## LiRb2SbCl6 in Fm-3m
r2SCAN+rVV10, calibrated results
δ_IS(¹²¹Sb): -10.96 mm/s

## Al3Pt2 in P-3m1, [0001] axis strained uniaxially by -0.5%
GGA-PBEsol results
basal-plane resistivity due to electron-phonon scattering at 300 K: 5.230 micro-ohm cm
phonon-limited electrical resistivity ρ_c at 300 K: 9.237 micro-ohm cm
λ: 0.167
electronic mean free path at T = 300 K: 29.59 nm

## TcLi2I6 in C2/m
r2SCAN+rVV10 results
formation energy from the elements: -0.66 eV/atom

## ordered Ga0.6Al0.4Sb0.2As0.8 in Cm
HSE results
calculated band gap E_g: 1.58 eV

## Ta4CeB4C in Immm
GGA-PBE results
atomic volume: 12.5 Å³ per atom

## Os3Al4Ge2 in P4/mmm
r²SCAN results
D_calc: 10.26 g/cm³
decomposition energy (negative if stable): 116 meV/atom
cohesive energy per atom: 5.49 eV/atom
electronic DOS g(E_F): 0.14 per eV per atom

## CsC2N3 in Imm2
r2SCAN+rVV10 results
magnetic moment per atom: 0.00 μB/atom

## InTlCl2 in R-3m
a fit to the RPA's screening (on r2SCAN's bands) results
inverse screening length: 1.14 Å⁻¹

## ZrB6O9Te2 in P321
HSE results
calculated E_g^dir: 1.19 eV

## Lu4O5S in P2/m
GGA-PBE results
magnetic moment per atom: 0.00 μB/atom

## Co4CsP3 in P4mm
GGA-PBEsol results
magnetic moment per atom: 0.00 μB/atom

## Sc2Si in P6_3/mmc
vdW-DF-cx results
average DOS within approximately ±0.2 eV of the Fermi level: 1.263 states/eV per atom

## BiCaI in P4/nmm
r2SCAN, for the best-conducting or the mean polarisation results
first plasmon energy E_p (best-conducting or mean polarisation): 2.45 eV

## AlNiTi in Cmcm
r²SCAN results
largest atomic magnetic moment: 0.76 μ_B
μ_0M: 0.30 T
spin polarization ratio at the Fermi energy (absolute value): 22 %
energy of the lowest non-ferromagnetic order relative to the ferromagnetic state: 12 meV per magnetic atom

## ZnCu2SiS4 in Pmn2_1, temperature: 300, bands: hse06, carriers: holes, doping: 19
AMSET (r2SCAN's bands fitted to HSE06's, with spin-orbit coupling) results
Seebeck coefficient calculated with AMSET at 300 K and a hole concentration of 10¹⁹ cm⁻³: 322 μV/K

## SnCdHgSe2S2 in C2, lattice fixed to that of HgZnSnSe2S2
DFT-LDA results
calculated band gap E_g: 0.49 eV

## Tl2LiO2F3 in P-3m1
r2SCAN+rVV10 results
D_calc: 5.78 g/cm³
decomposition energy (negative if stable): 336 meV/atom
cohesive energy per atom: 3.39 eV/atom

## ReScSr2O6 in Fm-3m
r²SCAN results
remark: doubtful: it includes the strain energy of another functional's geometry
formation energy from the elements: -2.93 eV/atom

## MgCNi3 in Pm-3m, -1% biaxial strain in the (001) plane
GGA-PBEsol results
average DOS within approximately ±0.2 eV of the Fermi level: 0.858 states/eV per atom
isotropically averaged Drude plasma energy: 3.397 eV
ħω_p,ab: 3.408 eV
ħω_p,c: 3.375 eV
orientation-averaged ρλ product: 10.93 10⁻¹⁶ Ω m²
in-plane ρλ product: 10.95 10⁻¹⁶ Ω m²
expt.: unstrained MgCNi3 (Pm-3m): plasma energy = 2.11 eV (polycrystal, 300 K, Drude-Lorentz fit to infrared conductivity)

## VSi3 in I4/mmm
r²SCAN results
atomic volume: 12.6 Å³ per atom

## Cu2CsI3 in Cmcm
r²SCAN results
D_calc: 4.96 g/cm³
decomposition energy (negative if stable): 1 meV/atom
cohesive energy per atom: 2.78 eV/atom
expt.: density = 5.01 g/cm³ (single crystal)

## B2 MgAg in Pm-3m, +3% biaxial strain in the (001) plane
GGA-PBEsol results
average DOS within approximately ±0.2 eV of the Fermi level: 0.284 states/eV per atom
average band velocity magnitude at E_F: 12.58 10⁵ m/s
isotropically averaged Drude plasma energy: 8.462 eV
ħω_p,ab: 8.474 eV
ħω_p,c: 8.436 eV
orientation-averaged ρλ product: 9.151 10⁻¹⁶ Ω m²

## (101) PbAuCa surface in Pnma, another cut of the same face
r²SCAN results
E_vac − E_F: 4.06 eV

## AlAuS3 in Pmma
a calculation of effective masses (r2SCAN on HSE06+D3's structure, without spin-orbit coupling) results
avg. m_h*: 1.20 m_0
m*_DOS,e: 0.46 m_0
electron effective mass in the lightest direction: 0.29 m_0
electron effective mass in the heaviest direction: 0.37 m_0
energy separation to the next conduction band at the CBM: 0.93 eV
hole density-of-states effective mass: 4.19 m_0

## TiK2F6 in P6_3mc
HSE results
atomic volume: 15.8 Å³ per atom
expt.: TiK2F6 (P-3m1): volume = 14.63 Å³/atom (diffraction)

## ordered MgS0.5Se0.5 in P3m1
GGA-PBEsol results
frequency of the lowest Γ-point optical mode (negative values denote imaginary frequencies): 69.44 cm-1
average κ_L at 300 K: 14.15 W/mK
κ_L perpendicular to c at 300 K: 15.44 W/mK
κ_ph ∥ c at 300 K: 11.59 W/mK
average κ_L at 300 K (isotopically pure): 14.94 W/mK

## BaB2H8 in Fm-3m
r²SCAN results
D_calc: 2.66 g/cm³
decomposition energy (negative if stable): 15 meV/atom
cohesive energy per atom: 3.46 eV/atom

## GaYN2 in P3m1, -1.5% equibiaxial strain in (11-20)
GGA-PBEsol results
average electron effective mass: 0.14 m_0

## Hf3ScBN3 in Pm-3m
anisotropic Eliashberg theory in PBEsol results
anisotropic Eliashberg T_c: 0.0 K

## PTeO4F in Ima2
r2SCAN+rVV10 results
atomic volume: 14.1 Å³ per atom

## Zr2Y3NaC4 in R-3m
r²SCAN results
D_calc: 4.55 g/cm³
decomposition energy (negative if stable): 85 meV/atom
cohesive energy per atom: 6.06 eV/atom
electronic DOS g(E_F): 0.31 per eV per atom

## YPb2F7 in P1
r2SCANh results
calculated E_g^dir: 5.72 eV
D_calc: 7.31 g/cm³
decomposition energy (negative if stable): -1 meV/atom